Calculated properties

SevenNet-0+D3(BJ) (machine-learned potential) gives TiAs2O6H2 (P-3) (on the lattice of TiAs2O6F2) (remark: without LO-TO splitting) a highest optical phonon frequency at Γ of 2114 cm-1.
r²SCAN gives Y2O3 (P2_1/m, No. 11) a K/μ of 2.94, a compressional wave velocity of 6.33 km s⁻¹, a transverse acoustic velocity of 3.06 km s⁻¹, a Debye sound velocity vD of 3.44 km s⁻¹, a characteristic Debye temperature Θ of 428 K and a minimal lattice thermal conductivity (k_min) of 1.2 W/(m·K). Experimentally, Y2O3 (Ia-3) has a longitudinal speed of sound of 6.931 km/s (polycrystal, 99.7% dense, ultrasonic) and a transverse speed of sound of 3.712 km/s (polycrystal, 99.7% dense, ultrasonic). Experimentally, Y2O3 (cubic, Ia-3) has a Debye temperature of 465 K (single crystal).
HSE12s gives AlCuCoRu (P4mm, No. 99) (+2.25% shear deformation between [001] and [110]) (remark: doubtful: the run may have ended in a false, metastable or unconverged electronic or spin state) a magnetic moment per atom of 0.68 Bohr magnetons per atom.
r2SCAN with spin–orbit coupling predicts that negative charge carriers (e⁻) in MgCa3Se4 (P4/mmm, No. 123) has an absolute Seebeck coefficient S(T = 300 K) at doping level N = 1e+18 cm⁻³ of -448 uV/K, an absolute Seebeck coefficient S(T = 300 K) at doping level N = 1e+19 cm⁻³ of -252 uV/K, an absolute Seebeck coefficient S(T = 300 K) at doping level N = 1e+20 cm⁻³ of -79 uV/K and an absolute Seebeck coefficient S(T = 300 K) at doping level N = 1e+21 cm⁻³ of -27 uV/K.